Calculated properties

TeO3 (space group R-3c)
functional: DD-r2SCANH with spin-orbit coupling
computed energy gap: 3.9 eV
experimental value: band gap = 3.25 eV (VF3-type rhombohedral (phase I, beta-TeO3), powder)

trigonal Te (space group P3121), (0001) surface, 8.0 Å film
functional: PBEsol
computed energy gap: 0.0 eV
experimental value: bulk Te (P3121): band gap = 0.32 eV (300 K, direct)

SbSeI (antimony selenoiodide) (space group Pmn21)
functional: HSE06
computed energy gap: 1.0 eV
experimental value: SbSeI (Pnma): band gap = 1.7 eV

rock-salt tantalum monocarbide (space group Fm-3m), ε_biax = +1% in the (001) plane
functional: PBEsol
computed energy gap: 0.0 eV

Mg(IO3)2 (magnesium iodate) (space group P21)
functional: r2SCAN
computed energy gap: 4.0 eV

SnGeO4 (space group P2/c)
functional: HSE06
computed energy gap: 3.5 eV

Ga2PSb (space group I-42d)
functional: HSE06
computed energy gap: 1.7 eV

Ru2B3 (space group R-3m)
functional: r2SCAN
computed energy gap: 0.0 eV